calcite-type nickel carbonate by BLYP → spin moment at the Ni site 1.55 μ_B; vs experiment: ordered moment 1.9 μB (for Ni, at 4.5 K, by neutron diffraction, on a powder)